DFT results

crystal  space group  method  remark  result  experimental value
HfNbO₄  #65  hybrid DFT (HSE06)  -  theoretical least direct gap 1.69 eV  -
rhombohedral ZrSc<sub>3</sub>Na<sub>3</sub>S<sub>8</sub>  R-3m  hybrid DFT (HSE06)  -  theoretical least direct gap 2.41 eV; theoretical band gap with spin-orbit coupling 2.37 eV  -
trigonal MgCeTlBr<sub>6</sub>  P-31c  hybrid DFT (HSE06)  -  theoretical least direct gap 4.52 eV  -
Na2CeYSe4  P2/m  hybrid DFT (HSE06)  -  theoretical least direct gap 2.76 eV  -
tetragonal Bi<sub>2</sub>OS<sub>2</sub>  P4/nmm  HSE06+D3  -  theoretical least direct gap 1.21 eV; density 7.94 g/cm³; energy above competing phases 2 meV/atom  band gap = 0.99 eV (tetragonal layered, CeOBiS2 type, powder, diffuse reflectance)
orthorhombic Ag<sub>2</sub>LaSbSe<sub>4</sub>  Imma  hybrid DFT (HSE06)  -  theoretical least direct gap 1.36 eV; theoretical band gap with spin-orbit coupling 0.61 eV; theoretical least direct gap with spin-orbit coupling 1.26 eV  -
monoclinic Sr<sub>2</sub>CoB<sub>2</sub>O<sub>6</sub>  C2/m  GW (G0W0@r2SCAN)  -  theoretical least direct gap 4.46 eV; theoretical band gap with spin-orbit coupling 4.46 eV; quasiparticle weight at valence top 0.72; quasiparticle weight at conduction bottom 0.70  band gap = 3.5 eV (powder, UV-vis diffuse reflectance)
Cs3NaRe6(CN)6S8  Pmna  hybrid DFT (HSE06)  -  theoretical least direct gap 2.95 eV; theoretical band gap with spin-orbit coupling 2.77 eV; theoretical least direct gap with spin-orbit coupling 2.77 eV  -
rhombohedral NpAc<sub>6</sub>O<sub>12</sub>  R-3  hybrid DFT (HSE06)  -  theoretical least direct gap 3.69 eV  -
FrAu2As  Cmcm  hybrid DFT (HSE06)  -  theoretical least direct gap 1.58 eV; theoretical band gap with spin-orbit coupling 1.46 eV; theoretical least direct gap with spin-orbit coupling 1.60 eV  -
Na3Cd2SbO6  C2/m  DFT (r2SCAN)  -  theoretical least direct gap 2.30 eV; theoretical band gap with spin-orbit coupling 2.18 eV  -
orthorhombic CaNaRbCl<sub>4</sub>  Imma  hybrid DFT (HSE06)  -  theoretical least direct gap 6.22 eV; theoretical band gap with spin-orbit coupling 6.09 eV  -
orthorhombic InNaSiS<sub>4</sub>  Cmcm  hybrid DFT (HSE06)  -  theoretical least direct gap 2.74 eV; theoretical band gap with spin-orbit coupling 2.59 eV  -
Mg2C3  Pnnm  GW (G0W0@r2SCAN)  -  theoretical least direct gap 4.18 eV; quasiparticle weight at valence top 0.77; quasiparticle weight at conduction bottom 0.80  -
monoclinic AcAsS  P2<sub>1</sub>/m  hybrid DFT (HSE06)  -  theoretical least direct gap 0.90 eV; theoretical band gap with spin-orbit coupling 0.86 eV  -
wendwilsonite (Ca<sub>2</sub>Mg(AsO<sub>4</sub>)<sub>2</sub>·2H<sub>2</sub>O)  -  hybrid DFT (HSE06)  -  theoretical least direct gap 6.21 eV; theoretical band gap with spin-orbit coupling 6.19 eV  -
LaBi7Ti6O24  P1  DFT (r2SCAN)  -  theoretical least direct gap 2.97 eV; theoretical band gap with spin-orbit coupling 2.71 eV  -
monoclinic Li<sub>6</sub>NBrCl<sub>2</sub>  C2/m  hybrid DFT (HSE06)  -  theoretical least direct gap 3.66 eV; theoretical band gap with spin-orbit coupling 3.64 eV  -
monoclinic Ag<sub>2</sub>La<sub>2</sub>As<sub>3</sub>  C2/m  hybrid DFT (HSE06)  -  theoretical least direct gap 0.48 eV; theoretical band gap with spin-orbit coupling 0.35 eV; theoretical least direct gap with spin-orbit coupling 0.46 eV  -
BaTm2O4  Cmcm  DFT (r2SCAN)  4f levels left out  theoretical least direct gap 3.49 eV  -
trigonal LaLiCs<sub>2</sub>I<sub>6</sub>  P-3m1  hybrid DFT (HSE06)  -  theoretical least direct gap 3.92 eV; theoretical band gap with spin-orbit coupling 3.75 eV; theoretical least direct gap with spin-orbit coupling 3.78 eV  -
Be2Al2CSe3  P-4m2  hybrid DFT (HSE06)  -  theoretical least direct gap 2.55 eV  -
trigonal CaO<sub>2</sub>H<sub>2</sub>  P-3m1  HSE06+D3  -  theoretical least direct gap 6.18 eV  -
monoclinic In<sub>3</sub>TmSm<sub>2</sub>Se<sub>6</sub>  C2/m  r2SCAN+rVV10  4f levels left out  theoretical least direct gap 1.34 eV  -